{"formula": "trigonal S2Se4SiSn2", "sg": "P3m1", "case": "at p = 3 GPa", "xc": "DFT (LDA)", "lowest optical phonon at the zone centre (negative if imaginary) [cm⁻¹]": 30.58}
{"formula": "delafossite CuNdO2", "xc": "DFT (r2SCAN)", "highest phonon frequency [cm-1]": 722, "highest longitudinal phonon frequency at gamma [cm-1]": 710}
{"formula": "cubic AgLaPt4", "sg": "F-43m", "case": "Au on the Ag site, on 1 of 4 sublattice sites", "xc": "hybrid DFT (HSE06)", "substitution energy [eV]": -0.01}
{"formula": "monoclinic CuS3ScSr", "sg": "P21/m", "expt.": "CuS3ScSr (Cmcm): band gap 2.24 eV (powder, diffuse reflectance)", "xc": "hybrid DFT (HSE06)", "calculated band gap [eV]": 1.48}
{"formula": "hexagonal As4Ca3P2Sr3", "sg": "P-62m", "xc": "r²SCAN with spin–orbit coupling", "remark": "The undoped crystal's own electrons and holes change the coefficient by 10 μV/K or more up to 10¹⁹ per cm³ at 600 K and up to 10²⁰ at 900 K, and the second set's often at heavier doping and lower temperature too. Those values, of which some even have their sign reversed, hang on the gap, and on giving electrons and holes the same relaxation time. r2SCAN usually makes a gap too narrow. HSE06 gives these bands a gap of 0.65 eV", "undoped conductivity over relaxation time (a, 300 K) [×10¹⁸ per Ω m s]": 0.00077, "undoped conductivity over relaxation time (a, 600 K) [×10¹⁸ per Ω m s]": 0.061, "undoped conductivity over relaxation time (a, 900 K) [×10¹⁸ per Ω m s]": 0.35, "undoped conductivity over relaxation time (c, 300 K) [×10¹⁸ per Ω m s]": 0.0051, "undoped conductivity over relaxation time (c, 600 K) [×10¹⁸ per Ω m s]": 0.44, "undoped conductivity over relaxation time (c, 900 K) [×10¹⁸ per Ω m s]": 2.7}
{"formula": "monoclinic AgAlCo6Cu6", "sg": "Pm", "xc": "DFT-PBEsol", "energy of formation [eV per atom]": 0.06}
{"formula": "La2Ir2Ge", "sg": "C2/c", "xc": "DFT (r2SCAN)", "mean Bader charge (La) [e]": 1.43, "mean Bader charge (Ir) [e]": -1.28, "mean Bader charge (Ge) [e]": -0.30}
{"formula": "rhombohedral O6TiY2Zn", "sg": "R3", "xc": "DFT (r2SCAN)", "electron density of states mass [m_e]": 9.2, "effective density of conduction states at 300 K [per cm³]": 7e+20, "distance to the next conduction band [eV]": 0.12, "hole mass [m_e]": 3.3, "hole density of states mass [m_e]": 9.5, "effective density of valence states at 300 K [per cm³]": 7.3e+20}
{"formula": "CaMgIn4S8", "sg": "R3m", "xc": "DFT (r2SCAN)", "rms displacement along one axis at 0 K (Ca) [Å]": 0.054, "rms displacement along one axis at 0 K (Mg) [Å]": 0.063, "rms displacement along one axis at 0 K (In) [Å]": 0.043, "rms displacement along one axis at 0 K (S) [Å]": 0.054}
{"formula": "L12 Ir3Sc", "xc": "DFT-PBEsol", "lowest optical phonon at the zone centre (negative if imaginary) [cm⁻¹]": 129.7}
{"formula": "monoclinic PoSSe", "sg": "P21/m", "xc": "r²SCAN+rVV10", "electron mass (along b) [m_e]": 0.11, "electron mass (at 2° from c) [m_e]": 0.12, "electron mass (at 2° from the normal to the bc plane) [m_e]": 0.49}
{"formula": "monoclinic chromium diphosphide (CrP2)", "sg": "C2/m", "xc": "DFT (r2SCAN)", "nearest neighbours (P–P) [Å]": 2.18, "nearest neighbours (Cr–P) [Å]": 2.33}
{"formula": "Ti6O(0001)/SrCO3(100) interface", "xc": "r²SCAN+rVV10", "remark": "this method failed a lab check: work of separation", "work of separation [J/m²]": 2.41}
{"formula": "HfGeO4", "sg": "I41/a", "case": "Sb on Ge's site", "xc": "r²SCAN with HSE06 band edges", "remark": "further charges may be stable", "emission width at 300 K (hole capture at charge -1) [eV]": 0.72}
{"formula": "CsReBrCl3", "sg": "Ama2", "xc": "r²SCAN+rVV10", "nearest neighbours (Re–Cl) [Å]": 2.32, "nearest neighbours (Re–Br) [Å]": 2.55, "nearest neighbours (Cs–Cl) [Å]": 3.32}
{"formula": "monoclinic MnRh2Se2Te2", "sg": "C2/m", "xc": "DFT (r2SCAN)", "states at the Fermi level per eV per atom of its element (Mn 3d)": 0.033, "states at the Fermi level per eV per atom of its element (Rh 4d)": 0.067, "states at the Fermi level per eV per atom of its element (Te 5s)": 0.004, "states at the Fermi level per eV per atom of its element (Te 5p)": 0.055, "states at the Fermi level per eV per atom of its element (Se 4p)": 0.086}
{"formula": "rhombohedral I4Re6Se7", "sg": "R3c", "case": "vacant I site, 6a site at x = 0, y = 0, z = 0.14, in equilibrium with the competing phases the host would decompose into", "xc": "r²SCAN+rVV10 with HSE06 band edges", "remark": "further charges may be stable", "formation energy with Fermi level at valence band top (charge 0) [eV]": 1.83, "formation energy with Fermi level at valence band top (charge -1) [eV]": 2.91}
{"formula": "triclinic C12H11HgI2N3O2", "sg": "P-1", "xc": "r²SCAN+rVV10", "mean Bader charge (Hg) [e]": 0.54, "mean Bader charge (C) [e]": 0.43, "mean Bader charge (O) [e]": -1.20, "mean Bader charge (N) [e]": -1.30, "mean Bader charge (H) [e]": 0.11, "mean Bader charge (I) [e]": -0.30}
{"formula": "triclinic C8H7Br3N2O3", "sg": "P-1", "xc": "r²SCAN+rVV10", "mean Bader charge (C) [e]": 0.55, "mean Bader charge (H) [e]": 0.27, "mean Bader charge (O) [e]": -1.22, "mean Bader charge (N) [e]": -1.31, "mean Bader charge (Br) [e]": -0.01}
{"formula": "orthorhombic K2LiP", "sg": "Cmcm", "xc": "DFT (r2SCAN)", "shear modulus (Hill average) [GPa]": 10.59, "Young's modulus (Hill average) [GPa]": 26.99, "Poisson's ratio (Hill average)": 0.274, "longitudinal speed of sound in a polycrystal [km/s]": 4.480, "transverse speed of sound in a polycrystal [km/s]": 2.499}
{"formula": "melt-quenched amorphous 84.5ZnO–7In2O3–8.6MgO (mol%)", "xc": "r²SCAN+rVV10", "remark": "a learned potential made the glass", "density [g/cm³]": 5.59}
{"formula": "CuAu(101)/MoB2(01−12)", "xc": "r²SCAN+rVV10", "work of separation [J/m²]": 2.94, "work of adhesion (at most twice the metal's surface energy) [J/m²]": 2.81, "contact angle [degrees]": 0, "spacing [Å]": 1.71}
{"formula": "monoclinic CP2Se3Y6", "sg": "C2/m", "xc": "DFT (r2SCAN)", "absorption of a small sphere in water (400 to 700 nm) [μm²/μm³]": 9.0, "absorption of a small sphere in water (700 to 1350 nm) [μm²/μm³]": 18}
{"formula": "monoclinic Al4Y5", "sg": "C2/m", "xc": "DFT (r2SCAN)", "log moment slope with log volume": 0.96, "hydrostatic bulk modulus [GPa]": 58.9}